Table 7. Atomic electron affinity of some elements
Element	EA (eV)
cobalt (Co)	0.66
nickel (Ni)	1.16
copper (Cu)	1.24
zinc (Zn)	unbound